First-principles data

1. BaSn2P2 (space group R-3m): r²SCAN+rVV10 atomic volume 27 A^3/atom
2. MnBr2·4H2O (space group P21/c): r²SCAN+U+rVV10 atomic volume 11 A^3/atom
3. Ca1 Mo2 O8 Pa1 (space group I-4): r²SCAN+U atomic volume 12 A^3/atom
4. Sc1 Ti1 Zr4 (space group P-1): r2SCAN meta-GGA atomic volume 23 A^3/atom
5. Al1 Hf2 N1 (space group C2/m): BEEF-vdW atomic volume 16 A^3/atom
6. Se1 Ta2 (space group P4/nmm): optB86b-vdW atomic volume 19 A^3/atom; vs observed: volume = 18.67 Å³/atom (diffraction)
7. O12 Sc4 Zr3 (space group P-1): r2SCAN meta-GGA atomic volume 12 A^3/atom
8. Ca2 O4 Pt1 (space group Cmmm), 12 GPa: r2SCAN meta-GGA atomic volume 13 A^3/atom
9. Cd1 Hg4 Se5 (space group I-4): r2SCAN meta-GGA atomic volume 30 A^3/atom
10. Ca4 Cl6 O1 (space group P63mc): HSE06 hybrid DFT atomic volume 22 A^3/atom
11. Au2 Ca1 Zn4 (space group P42/mnm): r2SCAN meta-GGA atomic volume 18 A^3/atom
12. Cu7 Ni2 (space group P-31m): r2SCAN meta-GGA atomic volume 11 A^3/atom
13. Dy1 K2 Se4 Tb1 (space group P2/m): r²SCAN+rVV10 atomic volume 29 A^3/atom
14. In3BN4 (space group P-43m): HSE06 hybrid DFT atomic volume 12 A^3/atom
15. LaPtSi2 (space group Cmcm): r2SCAN meta-GGA atomic volume 20 A^3/atom
16. Cu1 Ti2 Zr1 (space group Immm): r2SCAN meta-GGA atomic volume 17 A^3/atom
17. Mn3OF5 (space group P-1): r²SCAN+U atomic volume 12 A^3/atom
18. Cs5 K1 Sb2 (space group P-6m2): DFT (PBEsol) atomic volume 51 A^3/atom
19. Al1 As1 In3 Sb3 (space group Cm): DFT (PBEsol) atomic volume 31 A^3/atom
20. C2 Mn1 O6 Sr1 (space group R-3): r²SCAN+U atomic volume 12 A^3/atom
21. La3 Ru1 Sb1 (space group Pm-3m): HISS atomic volume 32 A^3/atom
22. SrMn3O4 (space group P63mc): r²SCAN+U atomic volume 15 A^3/atom
23. Ba3 Bi1 N4 (space group Immm): r2SCAN meta-GGA atomic volume 25 A^3/atom
24. Fe1 Sc1 Se1 Si1 (space group C2/m), (2,2) superlattice: DFT (PBEsol) atomic volume 16 A^3/atom
25. ScZrGa (space group I4mm): r2SCAN meta-GGA atomic volume 21 A^3/atom
26. Ga1 Mn6 N2 Zn1 (space group Fm-3m): r2SCAN meta-GGA atomic volume 12 A^3/atom
27. Cl1 F1 Rb1 (space group I4/mmm): r2SCAN meta-GGA atomic volume 25 A^3/atom
28. BaW4O12 (space group Im-3m): r2SCAN meta-GGA atomic volume 14 A^3/atom
29. Zn6Se5Te (space group P-3m1): r2SCAN meta-GGA atomic volume 20 A^3/atom
30. Pt1 Se6 Sn1 Ti1 (space group P3m1): rVV10 atomic volume 24 A^3/atom
31. CaLa3Pt2 (space group Pmc21): r2SCAN meta-GGA atomic volume 29 A^3/atom
32. Al1 Ca6 Mg3 (space group P21/m): r2SCAN meta-GGA atomic volume 32 A^3/atom